## Zr2TcCo (Fm-3m)
r²SCAN results
largest local moment: 1.37 Bohr magnetons
magnetization: 0.00 T
magnitude of the spin polarisation of the Fermi-level density of states: 0.0 %
E(lowest non-FM order) − E(FM): -61.7 meV per magnetic atom

## Ga₂NP (R3m, #160), uniaxially strained by -2.4% along [0001], zero transverse strain
MACE-MPA-0 (machine-learned potential) results
strain-induced change in total energy: 4.174 meV per atom
longitudinal stress in uniaxial tension (+) or compression (−): -3.497 GPa

## ordered PbS₀.₅Se₀.₅ (P3m1, #156)
GGA-PBEsol results
direction-averaged hole mass mh (harmonic mean): 0.259 mₑ
elastic stiffness coefficient c11: 55.26 GPa
elastic stiffness coefficient c12: 57.32 GPa
elastic stiffness coefficient c13: 10.20 GPa
elastic stiffness coefficient c33: 72.64 GPa

## Hg3AsO4 (P21/c)
r2SCAN+rVV10 results
ΔEf: -0.85 eV/atom

## Sr2GaNbO6 (I4/m)
HSE results
theoretical lowest direct bandgap: 4.96 eV
experimental value: band gap = 3.8 eV (powder, diffuse reflectance)

## TiAlCu2 (P4mm), on the lattice of TiCoCu2
GGA-PBEsol results
density of states within about 0.2 eV of the Fermi energy: 0.536 states/eV per atom
mean magnitude of the group velocity on the Fermi surface: 3.605 10⁵ m/s
Drude ħω_p (rms average over x, y and z): 4.144 eV
basal-plane Drude plasma energy ħω_p: 4.296 eV
c-axis Drude plasma frequency: 3.820 eV
direction-averaged ρλ: 11.55 10⁻¹⁶ Ω m²

## LiSrP (P4/nmm, #129)
r2SCAN+rVV10 results
ΔEf: -1.16 eV/atom

## TbHf₃Ni₄ (Pmm2, #25)
r²SCAN results
D_calc: 11.48 g cm⁻³
energy above the lowest-energy combination of other phases: 40 meV per atom
Fermi-level density of states: 0.74 per eV per atom

## SrCaSi (P4/nmm, #129)
G₀W₀@r2SCAN (with r2SCAN's spin-orbit coupling added) results
smallest direct bandgap in single-shot GW (G₀W₀) with spin–orbit effects: 1.15 eV
theoretical difference between the direct and fundamental band gaps (G0W0+SOC): 0.07 eV

## Lu2Co17 (R-3m), double counting: fixed, kelvin: 600
PBEsol+DMFT at 600 K with a fixed double counting, paramagnetic results
energy gap from paramagnetic DMFT: 0.0 eV
DMFT mass renormalization: 2.1
Sommerfeld coefficient γ per formula unit from DMFT: 337.8 mJ/(mol K²)
largest persistent on-site moment along one axis in the paramagnetic DMFT solution: 0.9 Bohr magnetons
maximum root-mean-square z component of the instantaneous local moment in DMFT: 1.64 Bohr magnetons

## Na₃Cr₂O₄F (R3m, #160)
GGA-PBE results
D_calc: 3.95 g cm⁻³
energy above the lowest-energy combination of other phases: 27 meV per atom
energy of cohesion: 4.55 eV/atom

## ordered Mg₀.₅Hg₀.₅S (P-4m2, #115), -3% [001] uniaxial strain
GGA-PBEsol results
transverse sound velocity vt of the polycrystalline aggregate: 1.788 km s⁻¹
θD from elastic constants: 208.9 K